crystal  space group  case  experiment  method  remark  result
Mg₂RuSn  P6₃/mmc, #194  (0001) facet, d_slab = 8.6 Å  -  GGA-PBEsol  -  density of states within about 0.2 eV of the Fermi level 0.605 states/eV per atom
MnAuZn₂  Fm3̄m, #225  -  -  r²SCAN  -  magnetisation 0.80 T; spin polarisation at Fermi level -16 %
ordered Ba₁.₅Sr₀.₅NiSbO₆  P4̄m2, #115  -  -  CHGNet 0.3.0 (machine-learned potential)  -  lowest optical phonon at the zone centre (negative if imaginary) -74.66 cm⁻¹
La₆BiAs₂Se₃  C2/m, #12  -  -  r2SCAN+rVV10  -  quadrupole coupling size (As) 8.72 MHz; highest NQR line (As) 4.38 MHz
C₁₃H₉BF₂N₂S  Cc, #9  -  -  r2SCAN+rVV10  -  energy above hull 220 meV/atom; cohesive energy 5.35 eV/atom; density 1.59 g/cm³
Sr4Mn4SnGe3  I4mm  -  -  PBEsol+DMFT  not the ground state  largest lasting moment of a d shell in the paramagnet 3.327 μB; largest instantaneous moment of a d shell 3.508 μB
ordered Hf₀.₈₇₅Ti₀.₁₂₅C  C2/m, #12  Sc replacing Hf (Sc_{Hf}) (site 4 of 4), dopant: Sc, 7.14%  -  BEEF-vdW  -  density of states within about 0.4 eV of the Fermi level 0.169 states/eV per atom
neodymium bismuthide (NdBi)  Fm3̄m, #225  -  volume = 33.14 Å³/atom (diffraction)  r2SCAN+rVV10  -  volume 33.9 Å³/atom
C6H4Ag2N2O5  P21/c  H vacancy, site 4e at 0.16 0.51 0.37  -  r2SCAN+rVV10 with HSE06 band edges  -  transition level above valence band (+1/0) 0.57 eV; transition level below conduction band (+1/0) 2.32 eV; transition level above valence band (0/-1) 1.57 eV; transition level below conduction band (0/-1) 1.32 eV
B₆O(0001) covered by MgO₂H₂(0001)  -  -  -  r2SCAN+rVV10  -  work of separation 0.278 J/m²; shortest distance across 2.32 Å; interface dipole -0.777 eV
Li₅OsO₆  C2/m, #12  -  -  r²SCAN  -  nearest neighbours (Os–O) 1.84 Å; nearest neighbours (Li–O) 2.04 Å
Ca₃SiO  Imma, #74  +1% [100] uniaxial strain  -  MACE-MPA-0+D3(BJ) (machine-learned potential)  -  energy relative to the unstrained cell 0.715 meV/atom; uniaxial stress, positive in tension 1.091 GPa
ZnAl2Se3S  P1  at 600 K  -  r²SCAN  -  frequency below which heat is carried in 100 nm grains (50%) 52 cm-1; frequency below which heat is carried in 100 nm grains (90%) 99 cm-1
half-Heusler yttrium palladium bismuthide  F4̄3m, #216  600 K  -  r²SCAN  -  cubic forces at classical thermal displacements percent of harmonic 24; four phonon percent of heat carrying phonons scattering 10; tunnelling percent of conductivity 2
Cu₃NbSe₂S₂  Cmm2, #35  H interstitial (Hᵢ), Δμ at the growth limit of lowest defect ΔH_f  -  r2SCAN with HSE06 band edges  -  formation energy with Fermi level at valence band top (charge +1) 0.91 eV; formation energy with Fermi level at valence band top (charge 0) 2.16 eV; formation energy with Fermi level at valence band top (charge -1) 3.62 eV
C₇H₁₄Cl₂N₆OS₂  P1̄, #2  -  -  r²SCAN  -  r2SCAN gap without the coupling 3.06 eV